Measurements on LaAlO3 (R-3c) find a band gap of 5.6 eV (single crystal, optical measurement). rhombohedral lanthanum aluminium oxide (R-3c) was studied in HSE06@PBE, where its calculated band gap equals 5.7 eV.
Within DD-r²SCANH with spin-orbit coupling, LiBa2B5O10 (P21/m) is found to have a calculated band gap of 8.6 eV.